crystal	space group	case	theory	remark	result	expt.
anatase HfO2	I41/amd	-	DFT (PBEsol)	doubtful	lattice thermal conductivity parallel to c (300 K) 8.831 W/(m·K)	HfO2 (phase not stated): thermal conductivity = 1.7 W/(m K)
Ag2CuIn	I-4m2	on the lattice of Ag2CuAl	DFT (PBEsol)	-	ρλ along the c-axis 9.559 10⁻¹⁶ Ω m²	-
Mg4MnO5	C2/m	-	r2SCAN+U	-	V/N 10 A^3/atom	-
NiMnO(PO4)	C2/c	-	r2SCAN+U	-	calculated minimum direct band gap 0.82 eV	-
H2Si2O3	R-3	-	r2SCAN+rVV10	-	ρ_calc 2.09 g/cm³; energy above the convex hull of competing phases 35 meV atom⁻¹; cohesive energy per atom 5.20 eV/atom	density = 1.88 g/cm³ (293 K)
TaN	C2/m	no spin	DFT (r2SCAN)	-	ρ_calc 13.56 g/cm³; cohesive energy per atom 7.60 eV/atom; density of states at the Fermi level 0.229 per eV per atom	TaN (hexagonal, P-62m): density = 14.36 g/cm³ (theoretical (X-ray) density), cohesive energy = 7.8 eV per atom (atomization enthalpy at 298 K, thermochemical cycle)
HfVNb2N4	P-6m2	-	DFT (r2SCAN)	-	compression modulus 311 GPa	-
Ti4Au4N3	R-3m	-	DFT (r2SCAN)	-	calculated energy band gap 0.0 eV	-
Sn solute in Cu under +0.7 GPa at T = 425 °C	-	-	DFT (PBEsol)	positive pressure is hydrostatic tension	binding energy between a solute atom and a vacancy 0.362 eV; impurity–vacancy exchange barrier 0.412 eV	-
CrVO4	I4_1md	+1.5% shear strain between [100] and [001]	DFT (PBE)	-	calculated energy band gap 0.0 eV	CrVO4 (Cmcm): optical gap = 2.62 eV (from a Tauc plot for direct transitions, at room temperature, by optical absorption, on a pressed polycrystalline pellet)
Cs2TiCl6	Fm-3m	+1.6% biaxial strain in the (001) plane	DFT (PBEsol)	-	softest optical mode frequency at q = 0 (negative if unstable) 44.22 cm-1	-
SnSi3	R3m	on the lattice of GeSi3	DFT-LDA	-	mean density of states in a window of roughly ±0.2 eV centred on EF 0.073 states/eV per atom	-
YIn	Cmcm	-	DFT (r2SCAN)	-	compression modulus 61 GPa	-
ZrNiP2	P4/nmm	-	DFT (r2SCAN)	-	ρ_calc 6.08 g/cm³; energy above the convex hull of competing phases 25 meV atom⁻¹; cohesive energy per atom 5.31 eV/atom; density of states at the Fermi level 0.25 per eV per atom	-
ordered Na0.5Li0.5Br	Pmc2_1	-	r2SCAN, of the electrons alone, at long wavelengths	-	refractive index 1.559; double refraction 0.011	-
Ra3Al2Si2	Immm	-	phonons alone in r2SCAN, at 300 K	-	mean free path of conduction electrons at 300 K with the r2SCAN meta-GGA 4.6 nm	-